Crystal & Space group & Theory & Remark & Logarithmic volume derivative of the magnetic moment & Bulk modulus of elasticity [GPa] & experiment \\
\hline
ScMg2Sb & P4/mmm & DFT (r2SCAN) & - & 2.88 & 56.8 & - \\
Ca2Co2Sn2C & C2/m & DFT (r2SCAN) & - & 2.05 & 70.9 & - \\
MoMn3B4 & Pm & DFT (r2SCAN) & - & 1.31 & 239 & - \\
TaVC2 & R-3m & DFT (r2SCAN) & - & 8.45 & 288 & - \\
ZrCo5B2 & Immm & DFT (r2SCAN) & - & 1.84 & 210 & - \\
Fe2Sb3Te & Pm & DFT (r2SCAN) & - & 3.49 & 62.3 & - \\
NbFePt6 & P4/mmm & DFT (r2SCAN) & - & 0.26 & 256 & - \\
HoFeO3 & Pnma & r²SCAN+U & 4f moments left out & 0.12 & 198 & - \\
Y4Mg5Co2 & P2/m & DFT (r2SCAN) & - & 0.86 & 43.0 & - \\
L10 MnGa & P4/mmm & DFT (r2SCAN) & - & 0.74 & 100 & - \\
VIr2Zn2 & Cmmm & DFT (r2SCAN) & - & 1.67 & 170 & - \\
Sc12Co6Sb & Im-3 & DFT (r2SCAN) & - & 6.20 & 78.8 & - \\
CaMnNiP2 & I-4m2 & DFT (r2SCAN) & - & 0.60 & 80.6 & - \\
Sr2MnTiO5 & Ima2 & r²SCAN+U & - & 0.07 & 120 & - \\
β-YbBO3 & - & DFT (r2SCAN) & - & 0.03 & 147 & - \\
MnAu4 & I4/m & DFT (r2SCAN) & - & 0.25 & 141 & - \\
Ti3Co2Sn3 & P-62m & DFT (r2SCAN) & - & 2.04 & 118 & - \\
Fe5GaAl4 & P4/mmm & DFT (r2SCAN) & - & 0.85 & 140 & - \\
Sc2Ti2SbAs & I4mm & DFT (r2SCAN) & - & 2.04 & 100 & - \\
CaMnCuC & P4/nmm & DFT (r2SCAN) & - & 0.65 & 87.9 & - \\
Mn2Fe3Ge & I41/amd & DFT (r2SCAN) & - & 0.91 & 134 & - \\
La7Pt2Au2 & Imm2 & DFT (r2SCAN) & - & 2.57 & 47.7 & - \\
Ti6Co5Rh & Immm & DFT (r2SCAN) & - & 2.00 & 168 & - \\
Sc3CuN & Cmcm & DFT (r2SCAN) & - & 0.30 & 108 & - \\
V3Cr2Rh & P4/mmm & DFT (r2SCAN) & - & 5.31 & 147 & - \\
Ba5Pd2In & I4/mcm & DFT (r2SCAN) & - & 0.19 & 23.1 & - \\
Cr3Zn2N & P4132 & DFT (r2SCAN) & - & 1.07 & 129 & - \\
CaFe4Sb12 & Im-3 & DFT (r2SCAN) & - & 3.78 & 73.3 & bulk modulus = 87 GPa (filled skutterudite, 300 K, high-pressure synchrotron powder XRD) \\
YCo2Zn3 & Imma & DFT (r2SCAN) & - & 1.21 & 108 & - \\
Mg2Co3As & R-3m & DFT (r2SCAN) & - & 1.46 & 119 & - \\
LaY2Ni & Pnma & DFT (r2SCAN) & - & 0.60 & 45.6 & - \\
V3Fe & Pm-3n & DFT (r2SCAN) & - & 5.67 & 182 & - \\